In the lab, unstrained PbSe (Fm-3m) shows a volume of 28.67 Å³/atom (298 K, diffraction). When rock-salt PbSe (-1.6% biaxial strain in the (001) plane) is calculated with DFT (LDA), the average volume per atom is 26.2 Å3/atom.
We ran vdW-DF-C09 on HfSiC2 (P-4m2) (+0.75% biaxial strain in the (001) plane) and found that its average volume per atom is 13.3 Å3/atom.
We ran hybrid DFT (HSE06) on Ba₂B₃S₆Cl (R32, rhombohedral) and found that its average volume per atom is 28.9 Å3/atom.
When ordered CdS₀.₅Se₀.₅ (P4̄m2, tetragonal) is calculated with Stillinger-Weber (force field), the average volume per atom is 26.2 Å3/atom.
We ran r²SCAN+rVV10 on Tl₂Co₃S₄ (Ibam, orthorhombic) and found that its average volume per atom is 20.9 Å3/atom.
When Cs2KAg3P2 (R-3m) is calculated with r²SCAN+rVV10, the average volume per atom is 29.9 Å3/atom.
Measurements on TiNiSn (F-43m) find a volume of 17.47 Å³/atom (diffraction). When half-Heusler TiNiSn is calculated with DFT-PBEsol, the average volume per atom is 16.9 Å3/atom.
We ran DFT (r2SCAN) on NaLiSiF6 (P-31c) and found that its average volume per atom is 11.1 Å3/atom.
When KTlCl₂ (P4/mmm, tetragonal) is calculated with r²SCAN+rVV10, the average volume per atom is 26.7 Å3/atom.
We ran DFT-PBEsol on GaAl2SbAs2 (I-4m2) and found that its average volume per atom is 24.9 Å3/atom.
We ran DFT-PBEsol on In2AlN3 (I-4m2) and found that its average volume per atom is 13.6 Å3/atom.
We ran r²SCAN+U on Rb₃Co₂O₅ (Cm, monoclinic) and found that its average volume per atom is 22.1 Å3/atom.
When CsBiMgSe₃ (Cmcm, orthorhombic) is calculated with r²SCAN+rVV10, the average volume per atom is 31.9 Å3/atom.
We ran r²SCAN+rVV10 on ordered ZrI₁.₅Cl₀.₅ (P2₁/m, monoclinic) and found that its average volume per atom is 29.8 Å3/atom.
When Ra₈TiSn₃O₁₆ (Immm, orthorhombic) (no spin) is calculated with DFT (r2SCAN), the average volume per atom is 17.1 Å3/atom.
When Mo2Sb3BO12 (C2/c) is calculated with DFT (r2SCAN), the average volume per atom is 12.9 Å3/atom.